Q: What does PBEsol give for TlHgInBr5Cl in P1, #1?
A: The highest Γ-point phonon frequency of the simulation cell is 233.6 1/cm, the Voigt-Reuss-Hill Poisson ratio ν_VRH is 0.368, the polycrystalline longitudinal sound velocity is 2.102 km/s, the aggregate shear-wave velocity VS is 0.959 km/s and the Debye temperature derived from elastic moduli is 100.1 K.

Task: estimate the r2SCAN result for perite (PbBiO2Cl).
Answer: theoretical E_gap 2.6 eV
As measured, it has an optical gap of 2.45 eV (at an unstated temperature, by diffuse reflectance, on a powder).

Task: estimate the r2SCAN+rVV10 shifted to the HSE06 gap result for Rb5TlI6 in C2/m, #12.
Answer: photon energy at which the direct absorption coefficient reaches 1 μm⁻¹ 4.75 eV, theoretical offset of the absorption onset above the band gap 0.03 eV, photon energy at which the direct absorption coefficient reaches 10 μm⁻¹ 4.89 eV, α at 589 nm (direct transitions only) 0.00 per μm and limiting efficiency of a 0.5-micrometre-thick solar cell based on the direct absorption spectrum 0.0 %

Task: estimate the r2SCAN + SOC result for electrons in BaSb2F12 in P-1.
Answer: thermoelectric power (TEP) at room temperature with doping of 1e+18 per cubic centimetre -464 μV K⁻¹, thermoelectric power (TEP) at room temperature with doping of 1e+19 per cubic centimetre -269 μV K⁻¹ and thermoelectric power (TEP) at room temperature with doping of 1e+20 per cubic centimetre -103 μV K⁻¹

Q: What does r2SCAN give for NpPuO4 in R-3m?
A: The nearest-neighbour Np–O distance is 2.33 Å and the nearest-neighbour Pu–O distance is 2.33 Å.

Q: What does r2SCAN+rVV10 give for Na3CdIn3Cl8 in R-3m, #166?
A: The electric field gradient Vzz at In is -3.09 ×10²¹ V/m², the asymmetry parameter η of the In EFG tensor is 0.40, the In quadrupolar coupling constant CQ (absolute value) is 57.6 MHz and the position of the highest-frequency peak in the indium NQR spectrum is 9.48 MHz.

Task: estimate the r2SCAN+rVV10 result for a-Al-Si-Y-O-N (cation ratio Al:Si:Y = 40:30:30, N/(N+O) = 0.12) (remark: a learned potential made the glass).
Answer: dens. 3.62 g cm⁻³

Q: What does r2SCAN give for NaPbInF6 in P4_2nm, #102?
A: The energy above hull (E_hull) is 33 meV atom⁻¹, the cohesive energy of the solid is 4.05 eV per atom, the mass per unit volume is 5.18 g cm⁻³ and the formation energy with SOC is -2.718 eV per atom.